Computed values

r2SCAN gives PtSnSb (platinum tin antimonide) [P2/m] a bulk modulus of 102 GPa.

HSE06 + SOC predicts that In0.25Al0.75Sb/In0.625Al0.375Sb on In0.6875Ga0.3125Sb(001) has an electron barrier from the first layer into the second of -0.370 eV, a hole barrier from the first layer into the second of -0.065 eV, a theoretical first layer's gap of 1.187 eV and a theoretical second layer's gap of 0.751 eV.

r2SCAN predicts that MgSeO4 [Cmcm] has an electronic permittivity of 2.81, an ionic permittivity of 4.00, a refractive index of 1.68, a birefringence of 0.029, a reflectance below the gap of 0.064 and an electronic polarisability of 6.52 Å³ per formula unit.

r2SCAN predicts that NH4GdP4O12 [C2/c] has a nearest neighbours (N–H) of 1.03 Å, a nearest neighbours (P–O) of 1.48 Å and a nearest neighbours (Gd–O) of 2.36 Å.

r2SCAN predicts that intermetallic Zr3Mn [Immm] has a plasma frequency of 2.95 eV, a rms Fermi velocity of 2.73 ×10⁵ m/s, a resistivity times mean free path of 16.9 ×10⁻¹⁶ Ω m², a lowest plasma frequency of 2.49 eV, a highest plasma frequency of 3.22 eV and a resistivity times mean free path along best axis of 13.8 ×10⁻¹⁶ Ω m².

r²SCAN+rVV10 gives trigonal SiTe2(0001) grown on monoclinic In2Ge2O7(010) (remark: this method failed a lab check: work of separation) a work of separation of 0.52 J/m².

r2SCAN predicts that Ni7PtSi8 (nickel platinum silicide) [P-1] has a rms displacement along one axis at 0 K (Ni) of 0.040 Å, a rms displacement along one axis at 0 K (Pt) of 0.028 Å and a rms displacement along one axis at 0 K (Si) of 0.047 Å.

r2SCAN gives Zr6FeAs2 [P-62m] an elastic constant (C11) of 207 GPa, an elastic constant (C12) of 89.5 GPa, an elastic constant (C13) of 90.8 GPa, an elastic constant (C33) of 148 GPa and an elastic constant (C44) of 79.9 GPa.

revPBE predicts that Pb2VO2(SeO3)2Cl [P21] (remark: it relaxed far from the starting structure) has an energy of formation of -1.22 eV/atom.

HSE06 predicts that P on Ge's site next to S on Ge's site in diamond-cubic Ge [Fd-3m] has a binding energy (positive if they attract) (P_Ge(+1) + S_Ge(0) → P_Ge–S_Ge(+1)) of 1.02 eV.

r²SCAN+U+rVV10 predicts that HfTiI6 (hafnium titanium iodide) [C2/m] has a mean spins with what they induce (Ti) of 2 μB.

r²SCAN+rVV10 predicts that a Ta(110) coating on NaCl(001) (rock salt type) (remark: this method failed a lab check: a work of adhesion's change between two substrates) has a work of separation of 0.38 J/m², a work of adhesion (at most twice the metal's surface energy) of 0.38 J/m² and a contact angle of 150 degrees.

r2SCAN predicts that Zr3Ni2Si4 (zirconium nickel silicide) [C2/m] has a permittivity at 633 nm (ε1) of 3.9 and a permittivity at 633 nm (ε2) of 21.

r2SCAN predicts that Ga substituting for In in CaInB2O6 [R-3] (1 in 4) has a substitution energy of -0.09 eV.

r²SCAN+rVV10 with HSE06 band edges predicts that hexagonal MnSb(10-10) on tetragonal Ba2CaWO6(112) (remark: this method failed a lab check: a barrier's change between two metals on one substrate) has an electron barrier of 0.329 eV and a hole barrier of 3.92 eV.

r2SCAN predicts that intermetallic Hf2TiPd9 [P4/mmm] has a volume of 15.4 Å³/atom.

r2SCAN predicts that intermetallic MgFeRh2 [Fm-3m] has a plasma frequency of 4.95 eV, a rms Fermi velocity of 5.37 ×10⁵ m/s, a resistivity times mean free path of 12.9 ×10⁻¹⁶ Ω m² and a spin polarisation of current of 49 %.

r2SCAN gives Pd4ZnIn3 [P4/mmm] a density of 10.43 g/cm³, an energy above competing phases of 22 meV/atom, a cohesive energy of 3.68 eV/atom and a states at Fermi level of 0.33 per eV per atom.

r2SCAN gives Fr2ZnFe(CN)6 [Fm-3m] a distance to the next valence band of 0.00 eV.

r²SCAN+rVV10 predicts that P4/mmm PdHg(110) on F-43m CdS(110) has a shortest distance across of 2.55 Å and an interface dipole of -0.35 eV.

r2SCAN gives CaRh6Si3As [P-6m2] an elastic constant (C11) of 311 GPa, an elastic constant (C12) of 130 GPa, an elastic constant (C13) of 159 GPa, an elastic constant (C33) of 284 GPa and an elastic constant (C44) of 99.7 GPa.

HSE06 predicts that Ca2Ta2O7 (calcium tantalum oxide) [Cmcm] has an electronic permittivity of 3.90, a refractive index of 1.98, a birefringence of 0.054, a reflectance below the gap of 0.108 and an electronic polarisability of 17.3 Å³ per formula unit.

r2SCAN predicts that intermetallic DyCd3 [Cmcm] has a shear modulus of 26.3 GPa, a Young's modulus of 69.5 GPa, a Poisson ratio of 0.32, a density of 8.97 g/cm³, a hydrostatic bulk modulus of 63.7 GPa and a universal anisotropy index of 1.6.

r²SCAN+rVV10 gives Li2SnCl6 (lithium tin chloride) [P-31m] an electron mass (in the ab plane) of 0.97 m_e and an electron mass (along c) of 0.77 m_e.

r²SCAN+rVV10 shifted to the HSE06 gap predicts that C12H12N4O2S [P-1] has a refractive index at long wavelengths of 1.94, an electronic permittivity of 3.76, a refractive index at 589 nm of 2.07, a birefringence at long wavelengths of 0.601, a birefringence at 589 nm of 0.764 and a Abbe number of 7.5.

r²SCAN+rVV10 predicts that Hf4BTe5 [C2/m] has a states at the Fermi level of 0.32 per eV per atom.

r²SCAN+rVV10 predicts that Ba4RhAsBr2 [P2/m] has a mean Bader basin volume (Ba) of 29.8 Å³, a mean Bader basin volume (Rh) of 39.5 Å³, a mean Bader basin volume (As) of 44.2 Å³ and a mean Bader basin volume (Br) of 43.2 Å³.

PBEsol gives MnIrTe (manganese iridium telluride) [F-43m] a lowest optical phonon at the zone centre (negative if imaginary) of 169.6 cm⁻¹.

SevenNet-0 (machine-learned potential) predicts that BaMg2AuZn [I4mm] (remark: doubtful: it relaxed to a cell whose proportions differ from the given one's by over 8%) has an energy of formation of -0.41 eV/atom.

r2SCAN predicts that Ta2O5 (tantalum oxide) [Cmcm] has an electron Frohlich coupling of 2.74, an electron polaron binding of 231 meV, an electron polaron mass of 2.4 m_e, a hole Frohlich coupling of 3.37, a hole polaron binding of 289 meV and a mean longitudinal polar phonon of 82 meV.

r²SCAN+rVV10 predicts that Ag8SiTe6 [Pmn2_1] has a theoretical band gap of 0.79 eV.

HSE06 gives LaNbO4 (lanthanum niobium oxide) [I4_1/amd] a theoretical band gap of 5.74 eV. Experimentally, LaNbO4 (C2/c) has an optical gap of 4.35 eV (from a fit that allows for excitons, at an unstated temperature, by diffuse reflectance, on a powder).